First-principles data

Compound; Space group; Method; RI; Double refraction; experiment
K2ZrAs2O6; R-3m; r2SCAN, of the electrons alone, at long wavelengths; 1.863; 0.289; -
LaPO4; P2_1/c; r2SCAN, of the electrons alone, at long wavelengths; 1.829; 0.059; refractive index = 1.787 (monazite, at 589 nm, middle principal value)
BaAl2O4; I-4; r2SCAN, of the electrons alone, at long wavelengths; 1.652; 0.015; BaAl2O4 (P63): refractive index = 1.683 (at 589 nm)
Sc2UO5F2; Cmmm; r2SCAN, of the electrons alone, at long wavelengths; 1.999; 0.145; -
rhombohedral KNbO3; R3m; r2SCAN, of the electrons alone, at long wavelengths; 2.208; 0.098; KNbO3 (Amm2): refractive index = 2.3, size of the birefringence = 0.1478 (single crystal)
Ca3In2N4; Pnnm; r2SCAN, of the electrons alone, at long wavelengths; 2.582; 0.030; -
UV2O8; C2/m; r2SCAN, of the electrons alone, at long wavelengths; 2.516; 0.450; -
Sr2AuAs; Fm-3m; r2SCAN, of the electrons alone, at long wavelengths; 4.220; 0.000; -
RbNaSiO3; Pc; r2SCAN, of the electrons alone, at long wavelengths; 1.575; 0.026; -
La2NSeF; I-4m2; r2SCAN, of the electrons alone, at long wavelengths; 2.515; 0.071; -
β-Mg2P2O7; C2/m; r2SCAN, of the electrons alone, at long wavelengths; 1.623; 0.033; Mg2P2O7 (P21/c): refractive index = 1.602
gamma-Ge3N4; Fd-3m; r2SCAN, of the electrons alone, at long wavelengths; 2.512; 0.000; refractive index = 2.4 (Brillouin scattering combined with laser ultrasonics)